Simulation summary

* monoclinic MoPt2Se6 in C2/m: r²SCAN+rVV10 net spin moment 0.23 Bohr magnetons per atom
* pseudobrookite MgTi2O5, (100) surface, outermost layer MgTi2O5, subsurface MgTi2O5, from the bulk band edges: r2SCAN meta-GGA CBM depth below vacuum 3.74 eV
* tetragonal ScInSn2 in P4/mmm: r2SCAN meta-GGA magnitude of CQ(In) 124 MHz, highest nuclear quadrupole resonance frequency of indium 20.7 MHz, Sn-site Vzz 15.8 ×10²¹ V/m², EFG asymmetry parameter η at the Sn site 0.31
* orthorhombic Ag2GeTe2S in Cmc2_1, Te_S, growth conditions most conducive to defect formation: r²SCAN+rVV10 with HSE06 band edges (remark: Its formation energy is below zero at every Fermi level, so either the crystal takes up this defect in bulk, or a competing phase that would limit it isn't listed) defect formation energy E^f for a mid-gap Fermi level -0.11 eV
* rutile-type TeO2: r²SCAN+rVV10 net spin moment 0.00 Bohr magnetons per atom
* Y6As3TeSe2 in C2/m: r²SCAN+rVV10 Drude plasma frequency 4.09 eV, vF,rms 6.83 ×10⁵ m/s, ρλ 21.0 ×10⁻¹⁶ Ω m², lowest Drude plasma frequency 3.59 eV, largest principal plasma frequency 4.47 eV, figure of merit ρλ along the optimal transport axis 18.5 ×10⁻¹⁶ Ω m²
* tetragonal NbPd15Zn4 in P4/mmm: r2SCAN meta-GGA unscreened free-electron (Drude) plasma energy 3.56 eV, lowest principal unscreened plasma frequency 2.26 eV, plasmonic figure of merit −ε′/ε″ at 633 nm 0.29, solar absorptance αs (opaque) 35 %, luminous transmittance of a 10 nm thick film 20 %, hyperbolic window width 0.00 eV
* rhombohedral Y8NSe3S4 in R-3m: r2SCAN meta-GGA hyperbolic window width 0.00 eV, interband ε2 averaged over 800–2500 nm 29
* AgCrP2S6 in P2/c: r²SCAN+rVV10 cell volume per atom 20.3 Å3/atom; vs measured: volume 20.32 Å³/atom (diffraction)
* spinel ZnCr2O4: HSE06 hybrid DFT electronic dielectric constant 4.38, index of refraction (n) 2.09, Δn 0.000, reflectivity below the band gap 0.125, αe 9.14 Å³ per formula unit
* monoclinic Ca3Si2As4 in C2/c, at T = 600 K: r2SCAN meta-GGA a-axis lattice thermal conductivity of a single 100 nm grain 1.9 W/mK, lattice thermal conductivity along the b axis within a single 100 nm grain 1.5 W/mK, κL along c in a single 100 nm grain 1.7 W/mK
* trigonal Rb3NaCr2Cl9 in P-3m1: r²SCAN+U+rVV10 closest Cr–Cl contact distance 2.37 Å, closest Na–Cl contact distance 2.65 Å, closest Rb–Cl contact distance 3.48 Å